[r2SCAN shifted to the HSE06 gap] AcAlSeO6 [#149]: onset of direct absorption at 1 per μm = 5.19 eV, theoretical onset above band gap = 0.63 eV, onset of direct absorption at 10 per μm = 5.54 eV, direct absorption at 589 nm = 0.00 per μm, efficiency of an ideal solar cell 0.5 μm thick by direct absorption = 0.0 %
[r2SCAN] SrNi2GeP [#107]: states at the Fermi level = 0.58 per eV per atom
[HSE06] baddeleyite (ZrO2), aluminum-germanium pair (Al_Zr–Ge_Zr) (remark: the host may rearrange around Al_Zr–Ge_Zr(+1)): binding energy (positive if they attract) (Al_Zr(0) + Ge_Zr(+1) → Al_Zr–Ge_Zr(+1)) = 0.56 eV
[HSE06] SrO [#194]: theoretical band gap = 4.01 eV; vs measured: SrO (rock-salt, Fm-3m): band gap = 5.9 eV
[r2SCAN] Na2MoO2F4 [#14]: highest phonon frequency = 1023 cm-1, highest longitudinal phonon frequency at gamma = 1023 cm-1, mean phonon frequency = 302 cm-1, Debye temperature of the mean phonon frequency = 579 K, widest phonon gap = 308 cm-1, zero point energy = 56.1 meV/atom
[r2SCAN] Ca2Ni7P4 [#31]: mean Bader charge (Ca) = 1.37 e, mean Bader charge (Ni) = 0.01 e, mean Bader charge (P) = -0.70 e
[r2SCAN+rVV10] beta-ReCl4 [P2/c], at 300 K: median free path (heat carriers) = 16 nm, median speed (heat carriers) = 1.5 km/s, median lifetime (heat carriers) = 10 ps
[r2SCAN+rVV10] kesterite Cu2ZnGeTe4, at 300 K: lattice thermal conductivity = 10 W/(m K), isotopically pure lattice thermal conductivity = 11 W/(m K), lattice thermal conductivity in 100 nm grains = 4.4 W/(m K), lattice thermal diffusivity = 6.9 mm²/s, isochoric heat capacity = 1.49 MJ/(m³ K), heat capacity weighted anharmonic linewidth percent of frequency = 1.1; vs measured: thermal conductivity = 3.8 W/(m K) (295 K, less the electrons' part, lattice part)
[r2SCAN+rVV10] Nb3Se5Cl7 [P21/m], (10-1) surface, ending in 3 Se over Cl: surface energy = 0.12 J/m²
[r2SCAN] Li2B3O4F3 [P212121]: hole mass (along b) = 20 m_e, hole mass (along a) = 23 m_e
[r2SCAN] Cs2CdH4 [I4/mmm]: lowest optical phonon at the zone centre (negative if imaginary) = -60.37 cm⁻¹, mean electronic relative permittivity = 4.093, long-wavelength refractive index (mean over directions) = 2.023, birefringence (extraordinary less ordinary index) = -0.168
[r2SCAN+rVV10] TiN(001) on NaTaO3(120) (orthorhombic perovskite structure) (remark: this method failed a lab check: a work of adhesion's change between two substrates): work of separation = 0.670 J/m², work of adhesion (at most twice the metal's surface energy) = 0.668 J/m², contact angle = 129 degrees